DFT (r2SCAN) gives HP-Bi2O3 [P31c] a dν/dP of the highest-wavenumber mode of -0.1 cm-1/GPa, a mode gamma of the highest-energy phonon of -0.01, a lowest Grüneisen parameter among modes from 50 cm-1 upward of -0.44 and a bulk modulus of 42 GPa. In the lab, it shows a bulk modulus of 32.8 GPa (equation of state from high-pressure diffraction).